Compound  Space group  System  Theory  Remark  Result  experiment
Rb2TaI2Br4  Fmmm  -  r2SCAN+rVV10  -  Rb 4p PDOS per atom integrated over occupied states 6.0; occupied Rb 4p band centre relative to the VBM -11.42 eV; Ta 5d PDOS per atom integrated over occupied states 3.6; I 5p PDOS per atom integrated over occupied states 5.4; occupied I 5p band centre relative to the VBM -2.81 eV; Br 4p PDOS per atom integrated over occupied states 5.4  -
tetragonal CrZrSnO₆  P4₂nm  T = 300 K  r2SCAN+U  -  κL along a in a single 100 nm grain 6.8 W/mK; κL along b in a single 100 nm grain 6.8 W/mK; lattice contribution to the thermal conductivity along c within one grain of size 100 nm 4.8 W/mK  -
cubic Ba₄Sb₆O₁₉  I23  -  r²SCAN  -  average QTAIM charge of Ba 1.63 e; average QTAIM charge of Sb 3.07 e; average QTAIM charge of O -1.31 e  -
triclinic Ag₂Zn₂AlGaSe₆  P1  -  PBEsol  without LO-TO splitting  highest optical phonon frequency at Γ 372 cm^-1  -
tetragonal MnPd₉Sn₂  P4/mmm  -  r²SCAN  -  logarithmic volume derivative of the magnetic moment 0.23; bulk modulus of elasticity 164 GPa  -
CaAg2InS4  I-42m  -  r²SCAN  -  average atomic basin volume of silver from Bader analysis 20.6 Å^3; average atomic basin volume of calcium from Bader analysis 14.3 Å^3; average atomic basin volume of indium from Bader analysis 16.9 Å^3; average atomic basin volume of sulfur from Bader analysis 26.1 Å^3  -
monoclinic C₈H₄O₄Sn  C2  -  r2SCAN + SOC  -  valence-band spin splitting 3 meV; spin splitting of the conduction band 0.00 meV  -
cubic Ba₂ZrSnO₆  Fm-3m  -  r²SCAN  -  compression modulus 162 GPa  -
monoclinic KAg₃Se₂  C2/m  -  r2SCAN+rVV10  -  V/N 23.4 Å³ per atom  volume 23.98 Å³/atom (diffraction)
film of ErGa₃ on β-Ga₂O₃(100)  -  -  r2SCAN with HSE06 band edges  this method failed its lab check; 4f levels left out  Schottky barrier height for electrons 0.14 eV; Schottky barrier height for holes 4.05 eV  -
tetragonal VRh₂Ga  P4/mmm  Au replacing Rh (Au_Rh), 1 out of 16  rev-vdW-DF2  -  DOS near EF (about ±0.4 eV) 0.633 states/eV per atom  -
orthorhombic NiPd₄In  Cmmm  -  PET-OMat-S (machine-learned potential)  -  compression modulus 150 GPa  -
triclinic FeSi₄P₄  P1  -  r²SCAN  -  specific isochoric heat capacity cv at T = 298 K 0.613 J g⁻¹ K⁻¹  -
Ra3GaSbO7  I4mm  -  r²SCAN  -  enthalpy of formation -2.37 eV per atom  -
delafossite AgInO2  R-3m  Rh substituting for Ag, 1 in 7  PBEsol  -  net spin magnetization integrated over the cell 2.074 μB  -
monoclinic YMgZn₁₁  C2/m  -  r²SCAN  -  V/N 15.7 Å³ per atom  -
monoclinic hafnium(IV) oxide  P2₁/c  S-Si pair (S_O–Si_Hf)  r²SCAN  S_O–Si_Hf(+4) has rearranged away from the named sites; a level of S_O–Si_Hf may be missing  (4+/0) CTL above the VBM 1.33 eV  -
cubic HfNiGe  F-43m  -  r²SCAN  -  enthalpy of formation -0.80 eV per atom  -
monoclinic ruthenium monosilicide  P2₁/c  -  r²SCAN  -  modulus of elasticity in shear 90.6 GPa; Young's modulus 238 GPa; negative ratio of transverse to axial strain 0.31; crystal density 8.31 g/cm^3; bulk modulus of elasticity 178 GPa; universal elastic anisotropy index 2.9  RuSi (cubic): density 8.246 g/cm³
amorphous GeTeSe (atomic ratio Ge:Te:Se = 13:25:62)  -  -  r2SCAN+rVV10  a learned potential made the glass; its conductivities tend to be high  minimum thermal conductivity at 300 K (Cahill-Pohl model) 0.24 W/mK; high-temperature limit of the Cahill-Pohl minimum thermal conductivity 0.24 W/mK; longitudinal sound velocity 2.10 km s⁻¹; transverse speed of sound 1.15 km s⁻¹  -
monoclinic TlBa₂RuO₆  C2/m  -  r²SCAN  -  convex hull distance ΔE_hull 0.0 meV atom⁻¹; cohesive energy of the solid 4.87 eV per atom; crystal density 7.74 g/cm^3; ΔEf with SOC -1.907 eV per atom  -
monoclinic Mn₆AlGe  C2/m  double counting: fixed, bands: r2scan, kelvin: 600  r2SCAN+DMFT at 600 K with a fixed double counting, paramagnetic  -  band gap of the paramagnetic state from DMFT 0.0 eV; maximum persistent local magnetic moment along one axis in the paramagnetic state (DMFT) 2.80 μB; largest unscreened (instantaneous) local moment along one axis within DMFT 3.18 μB  -
tetragonal zinc thioindate  P-42m  -  r²SCAN  -  convex hull distance ΔE_hull 13 meV atom⁻¹; cohesive energy of the solid 3.40 eV per atom; crystal density 4.17 g/cm^3  ZnIn2S4 ((III)a layered polytype, R3m): density 4.42 g/cm³
cubic Rb₂NaMoF₆(111)  Fm-3m  outermost layer a half-occupied layer of Na, subsurface RbF₃, from the bulk band edges  r2SCAN+U  -  E_vac − E_VBM 3.87 eV  -
Hf5NbN6  C2/m  -  r²SCAN  -  Hf 5d PDOS per atom integrated over occupied states 2.3; normalized first moment of the occupied Hf 5d projected density of states about EF -5.10 eV; Nb 4d PDOS per atom integrated over occupied states 3.8; normalized first moment of the occupied Nb 4d projected density of states about EF -3.32 eV; N 2p PDOS per atom integrated over occupied states 4.1; normalized first moment of the occupied N 2p projected density of states about EF -6.00 eV  -
tetragonal MgPt₄ZnSb  P4/mmm  -  r²SCAN  -  crystal density 14.03 g/cm^3; mean nearest-neighbor separation 2.710 Å; cell length a 4.004 Å; unit-cell parameter c 7.325 Å; average distance from the Zn site to its 12 nearest neighbors 2.749 Å  -
monoclinic Li₅H₄F  C2/m  -  SevenNet-l3i5 (machine-learned potential)  -  lowest Γ-point phonon frequency excluding acoustic modes (imaginary reported as negative) 227.1 cm^-1  -
TaV2AuN  P4/mmm  -  r²SCAN  -  free-carrier plasma energy without interband screening 3.19 eV; first (lowest) plasmon energy 13.70 eV; absorptance averaged over the solar spectrum in the opaque limit 47 %; luminous transmittance of a 10 nm thick film 19 %; mean imaginary part of the interband dielectric function from 800 to 2500 nm 25  -
cubic ScHfCoRu  F-43m  -  r²SCAN  -  total magnetic moment per atom 0.00 Bohr magnetons per atom  -
triclinic C₁₀H₁₂ClNO  P-1  -  r2SCAN+rVV10  -  electron band mass 2.50 m₀  -
orthorhombic V₃NiIr₂  Cmmm  -  r²SCAN  -  imaginary part of the dielectric constant due to interband transitions at 0.5 eV 98; imaginary part of the dielectric constant due to interband transitions at 0.75 eV 62; imaginary part of the dielectric constant due to interband transitions at 1 eV 38; imaginary part of the dielectric constant due to interband transitions at 1.25 eV 30; imaginary part of the dielectric constant due to interband transitions at 1.5 eV 32; imaginary part of the dielectric constant due to interband transitions at 2 eV 41  -
Sc6ZnAl5  Cmmm  -  r²SCAN  -  V/N 19.1 Å³ per atom  -